Calculated properties

intermetallic Cu₂NiSn (P4/mmm, no. 123) by DFT-PBEsol (remark: without LO-TO splitting) -> ω_max(Γ) 226 cm⁻¹
yttrium nickel tin selenide (Y₂NiSnSe₆) (P2₁/c, no. 14) by r²SCAN+rVV10 -> ΔH_f -1.25 eV atom⁻¹
intermetallic Li₂AgPb (F-43m, no. 216) by PBEsol + SOC -> transition temperature T_c calculated with μ* set to 0.10 0.78 K, transition temperature T_c calculated with μ* set to 0.16 0.22 K
ordered InAs₀.₇₅P₀.₂₅ (P-43m, no. 215) by Boltzmann equation in r²SCAN+rVV10 -> off-diagonal share of the lattice thermal conductivity at 300 K from r2SCAN Boltzmann transport 1.00 %, anisotropy factor κ_lat(max)/κ_lat(min) at T = 300 K from the BTE with the r2SCAN meta-GGA 1.00, 300 K lattice thermal conductivity (LTC) in the lowest-κ direction from r2SCAN Boltzmann transport calculations 29.28 W m-1 K-1, mean ratio of phonon line width to phonon frequency at 300 K (DFT-BTE, r2SCAN) 0.90 %, r²SCAN+rVV10 κ_l,avg at T = 300 K 29.28 W m-1 K-1
ordered FrI₀.₅Cl₀.₅ (R-3m, no. 166) by r²SCAN+rVV10 -> ⟨V_Bader⟩(Fr) 46.4 Å³, ⟨V_Bader⟩(I) 62.5 Å³, ⟨V_Bader⟩(Cl) 40.5 Å³
Cu₃PS₄ (P-43m, no. 215) by DFT-r2SCAN -> onset of interband transitions 1.18 eV, solar-weighted absorptance of an optically thick sample 69 %, visible light transmission (VLT) through a 10 nm film 56 %, average interband dielectric loss factor ε″ over the 800–2500 nm band 1.6
Ba4Zr3O10 (I4/mmm), Zr on Ba's site, site 4e at 0 0 0.3 by DD-RSH-CAM (remark: further charges may be stable) -> (2+/1+) CTL above the VBM 5.19 eV, (2+/1+) CTL below the CBM 0.72 eV, (1+/0) CTL above the VBM 5.28 eV, (1+/0) CTL below the CBM 0.62 eV
intermetallic TiIr₂Zn (Fm-3m, no. 225) by DFT-HSE06 -> calculated bandgap 0.00 eV
C₁₆H₂₀CoN₁₄ (P-1, no. 2) by r²SCAN+rVV10 -> Co 3d PDOS per atom integrated over occupied states 7.3, occupied Co 3d band centre relative to the VBM -1.91 eV, C 2p PDOS per atom integrated over occupied states 2.4, occupied C 2p band centre relative to the VBM -6.05 eV, N 2p PDOS per atom integrated over occupied states 3.6, occupied N 2p band centre relative to the VBM -4.77 eV
gallium tin sulfide (Ga₂Sn₂S₅) (Pna2₁, no. 33) by DFT-HSE06 -> calculated bandgap 2.33 eV [experiment: Ga2Sn2S5 (orthorhombic): band gap = 2.02 eV]
a-(HfO₂)₀.₈₃₇(Al₂O₃)₀.₁₁₆(La₂O₃)₀.₀₄₇ by r²SCAN with HSE06's shift (remark: a learned potential made the glass) -> calculated Tauc gap 5.581 eV, refractive index at 633 nm 2.019
ordered PbTe₀.₅Se₀.₅ (R-3m, no. 166) by r²SCAN, quasi-harmonic to first order -> average linear CTE at 300 K (r2SCAN) 26.3 ppm/°C, r2SCAN Grüneisen parameter γ at 300 K 2.84, constant-volume thermal pressure coefficient at 300 K from the r2SCAN functional 3.61 MPa/K
CaYCuTeSe₂ (Cmcm, no. 63), Zr substituting for Y (Zr_Y) by r²SCAN+rVV10 with HSE06 band edges (remark: further charges may be stable) -> E_ZPL (hole capture, initial charge 0) 0.96 eV, Franck-Condon shift d_FC for capture of a hole by a center of charge 0 0.28 eV, mean phonon energy E_ph for capture of a hole by the 0 charge state 22 meV, lower limit on the Huang–Rhys factor for hole capture by a center of charge 0 12.7, classical activation energy for non-radiative capture of a hole by the defect with charge 0 0.42 eV, emission peak energy for radiative hole capture in charge state 0 0.68 eV
BP (110)–ScRh interface by r²SCAN with HSE06 band edges (remark: this method failed its lab check) -> electron barrier height 1.05 eV, hole barrier height 0.89 eV
Cs₂PoBr₂Cl₄ (I4/mmm, no. 139) by r²SCAN+rVV10 -> mean atoms-in-molecules (AIM) charge on Cs 0.87 e, mean atoms-in-molecules (AIM) charge on Po 1.87 e, mean atoms-in-molecules (AIM) charge on Br -0.55 e, mean atoms-in-molecules (AIM) charge on Cl -0.63 e
lithium thulium yttrium sulfide (Li₄Tm₃YS₈) (R-3m, no. 166) by r²SCAN shifted to the HSE06 gap -> long-wavelength refractive index 2.31, optical permittivity ε_opt 5.36, refractive index at 589 nm 2.43, optical anisotropy Δn in the long-wavelength limit 0.092, optical birefringence at 589 nm 0.114, reciprocal dispersive power 16
MgSO₄ (Cmcm, no. 63), at a pressure of 2.5 GPa by mBJ -> calculated minimum direct band gap 8.735 eV
La₄As₂O₃S₆ (Iba2, no. 45) by DFT-r2SCAN -> C11 77.1 GPa, C12 42.5 GPa, C13 27.2 GPa, C22 59.2 GPa, C23 22.5 GPa, C33 104 GPa
Cu3SbSe3 (Pnma), Sn on Sb's site, in the growth that favours it most by r²SCAN with HSE06 band edges -> ΔH_f (E_F = E_VBM + E_g/2) 0.44 eV
WO(PO₄) (C2/c, no. 15) by r²SCAN+U shifted to the HSE06 gap -> long-wavelength refractive index 2.09, optical permittivity ε_opt 4.36, refractive index at 589 nm 2.12, optical anisotropy Δn in the long-wavelength limit 0.362, optical birefringence at 589 nm 0.248, E_onset (direct absorption, α = 1/μm) 1.32 eV
LaGeS₃ (P2₁/c, no. 14), (010) face, outermost layer a half-occupied layer of S, subsurface a half-occupied layer of S, La, Ge, S, S, Ge, La and 2 S, from the bulk band edges by DFT-r2SCAN -> surface EA 3.87 eV
Ti5Si3 (P63/mcm) by DFT-r2SCAN -> shear modulus 103 GPa, Young's modulus 250 GPa [experiment: shear modulus = 96 GPa (single crystal, Hill average of elastic constants measured by resonance), Young's modulus = 234 GPa (single crystal, Hill average of elastic constants measured by resonance)]
lanthanum tin antimonide (LaSnSb₃) (Pbcm, no. 57) by r²SCAN+rVV10 -> mean atoms-in-molecules (AIM) charge on La 1.48 e, mean atoms-in-molecules (AIM) charge on Sn 0.28 e, mean atoms-in-molecules (AIM) charge on Sb -0.58 e
PrPdSn (P-62m) by DFT-r2SCAN -> C11 146 GPa, C12 56.0 GPa, C13 72.9 GPa, C33 140 GPa, C44 50.5 GPa
barium telluride (BaTe₂) (I4/mcm, no. 140), (112) face, outermost layer Te, subsurface Ba₂Te₂, from the bulk band edges by DFT-HSE06 -> surface ionization energy 4.15 eV
silver magnesium tin sulfide (Ag₂MgSnS₄) (I-4, no. 82), Sb substituting for Sn (Sb_Sn), at the defect's most favorable μ limit by r²SCAN with HSE06 band edges -> formation energy at the VBM for charge state +1 -0.26 eV, formation energy at the VBM for charge state 0 0.89 eV, formation energy at the VBM for charge state -1 2.57 eV
ordered NbW₂.₅Mo₂.₅ (C2/m, no. 12) by DFT-r2SCAN -> mean atomic volume 16.1 Å³/atom
cobalt manganese vanadium oxide (Co₃Mn₃V₂O₁₆) (P1, no. 1) by DFT-HSE06 -> calculated bandgap 2.46 eV
Cr₂(SO₄)₃ (P2₁/c, no. 14) by r²SCAN+U -> electron effective mass along [010] 3.7 m₀, m_e* along a 3.8 m₀
SrSb₂S₄ (Cmcm, no. 63) by DFT-HSE06 -> calculated minimum direct band gap 0.70 eV, calculated band-gap energy (incl. SOC) 0.56 eV, calculated E_g^dir (with SOC) 0.56 eV
yttrium scandium boride (YScB₄) (P6/mmm, no. 191), neutral antisite Y on the Sc sublattice (Y_Sc), pure-element reservoirs, 24-atom supercell by DFT-HSE06 (remark: doubtful: it includes the strain energy of another functional's geometry) -> ΔE_f 1.07 eV
Ni3O4 (Fd-3m) by r²SCAN+U -> nearest-neighbour Ni–O distance 1.87 Å